Simulation summary

MgLi4Te3 (R-3m, #166)
functional: r²SCAN+rVV10
formation energy: -1.11 eV per atom

Zn5SSe3Te (R3m, #160)
functional: DFT (PBEsol)
formation energy: -0.38 eV per atom

Li2K2TeSe (Pmc21, #26)
functional: DFT (PBEsol)
formation energy: -1.10 eV per atom

TcYB2 (Pnma, #62)
functional: r2SCAN meta-GGA
formation energy: -0.61 eV per atom

Ni4Ta5P4 (I4/m, #87)
functional: r2SCAN meta-GGA
formation energy: -0.84 eV per atom

ZnPb5Se6 (C2/m)
functional: DFT (PBEsol)
formation energy: -0.49 eV per atom

Sc6Zn5In (Cmmm)
functional: r2SCAN meta-GGA
formation energy: -0.44 eV per atom

ScMn3Ba4O12 (R-3m, #166)
functional: r2SCAN meta-GGA
formation energy: -2.77 eV per atom

In5YO9 (Cm, #8)
functional: SevenNet-l3i5 (machine-learned potential)
formation energy: -1.82 eV per atom

SrCa3Al3Si5 (P3m1)
functional: r2SCAN meta-GGA
formation energy: -0.42 eV per atom

SnPdTa6 (P3, #143)
functional: DFT (PBEsol)
formation energy: -0.09 eV per atom

Ca2Na4N (P-3m1, #164)
functional: r²SCAN+rVV10
formation energy: -0.39 eV per atom

La3CF5 (C2/c)
functional: r2SCAN meta-GGA
formation energy: -3.43 eV per atom

MnTi5Sb3 (P63/mcm, #193)
functional: r2SCAN meta-GGA
formation energy: -0.48 eV per atom

PdBaSiGe2 (I4mm, #107)
functional: DFT-LDA
remark: doubtful: it includes the strain energy of another functional's geometry
formation energy: -0.61 eV per atom

Rh4GeSb3 (Pm, #6)
functional: r²SCAN+rVV10
formation energy: -0.55 eV per atom

Zr3SiC2 (P63/mmc), no spin
functional: r2SCAN meta-GGA
formation energy: -0.92 eV per atom

AgFeCo8 (P2/m, #10), 1 + 1 superlattice
functional: DFT (PBEsol)
formation energy: 0.17 eV per atom

TaMoTiC3 (C2/c, #15)
functional: r2SCAN meta-GGA
formation energy: -0.62 eV per atom

HfI2 (P63/mmc)
functional: HSE06+D3
formation energy: -0.87 eV per atom

Al6Rh2NiCo2Ru (Pmm2, #25)
functional: vdW-DF-C09
remark: doubtful: it includes the strain energy of another functional's geometry
formation energy: -0.78 eV per atom

TlK2CsI4 (P2/m, #10)
functional: r²SCAN+rVV10
formation energy: -1.45 eV per atom

In2Ni2LaB (P4/mmm, #123)
functional: DFT (PBEsol)
formation energy: -0.29 eV per atom

Al3FeMn2 (P4/mmm, #123)
functional: r2SCAN meta-GGA
remark: doubtful: it includes the strain energy of another functional's geometry
formation energy: -0.22 eV per atom

MgCaSb (I4/mmm, #139)
functional: r2SCAN meta-GGA
formation energy: -0.87 eV per atom

Ti2ZrCaO7 (C2, #5)
functional: r2SCAN meta-GGA
formation energy: -3.45 eV per atom
lab value: Ti2ZrCaO7 (zirconolite, C2/c): formation enthalpy -3713.8 kJ/mol (298.15 K, oxide melt solution calorimetry)

Au2Y (Cmcm, #63)
functional: r2SCAN meta-GGA
formation energy: -0.84 eV per atom
lab value: Au2Y (I4/mmm): formation enthalpy -253.8 kJ/mol, or -0.8768 eV/atom (high-temperature direct synthesis calorimetry)

BaMgF4 (Cmc21)
functional: r²SCAN+SOC
remark: doubtful: it includes the strain energy of another functional's geometry
formation energy: -4.02 eV per atom

ordered Ba0.5Sr0.5Mg3 (Amm2, #38)
functional: r2SCAN meta-GGA
formation energy: 0.02 eV per atom

BiSbTe3 (Cm)
functional: PET-OMAD-S+D3(BJ) (machine-learned potential)
formation energy: -0.14 eV per atom

Nb5ScC6 (C2/m, #12)
functional: r2SCAN meta-GGA
formation energy: -0.71 eV per atom

GaAlZn2P2O2 (Pc, #7)
functional: MACE-MPA-0 (machine-learned potential)
formation energy: -1.04 eV per atom